* KNi4S4 (I4/m), double counting: fixed, kelvin: 600: PBEsol+DMFT at 600 K with a fixed double counting magnetic-ion share of the DMFT DOS at the gap edge where that share is smaller (0 if gapless or if a wide band sets the gap) 0.0 %
* KScS2 (R-3m): r2SCAN mean atomic volume 23.0 Å^3/atom; vs expt.: volume = 22.76 Å³/atom (292 K, diffraction)
* scheelite-type terbium chromate(V): r²SCAN+U formation energy -2.80 eV per atom
* LiHo2In (Fm-3m): PET-OMat thermal pressure coefficient at 300 K from a machine-learning potential 1.74 MPa/K
* Ni8Zn (I4/mmm): r2SCAN largest site-resolved magnetic moment 0.68 μ_B, magnetisation μ_0M 0.57 T, abs((N_↑ − N_↓)/(N_↑ + N_↓)) at E_F 71 %, magnetic energy difference ΔE = E_other − E_FM (lowest-energy other order) 46 meV per magnetic atom
* O3-NaRhO2 (R-3m): PBE electron band mass 0.87 mₑ
* Zr2BrCl (R3m), temperature: 300, doping: 20: r2SCAN conductivity effective mass at an electron concentration of 10²⁰ cm⁻³ and 300 K 1.19 mₑ, complexity factor (n-type, 10²⁰ carriers/cm³, 300 K) 5.6, hole conductivity effective mass m*_c (p = 10²⁰ cm⁻³, T = 300 K) 0.80 mₑ, N_v*K* for holes (p = 10²⁰ cm⁻³, T = 300 K) 1.3
* SbOCl (C2/c): r²SCAN+rVV10 net magnetization 0.00 μB/atom
* GaAl3B2As4P2 (Cm): HSE03 calculated electronic band gap 0.84 eV
* CsRb2YF6 (R3): r2SCAN mean atomic volume 21.8 Å^3/atom
* Y2InGe2 (P4/mbm): r2SCAN width of the photon-energy range with indefinite permittivity 0.00 eV, L* value 77, minimum ħω_p over polarizations 3.44 eV
* Si dopant in GaN: VASP (PBE+U) energy of the defect level above the VB edge 1.538 eV, peak temperature in the DLTS spectrum 1120 K, radiative electron trapping coefficient 0.177 10⁻¹³ cm³/s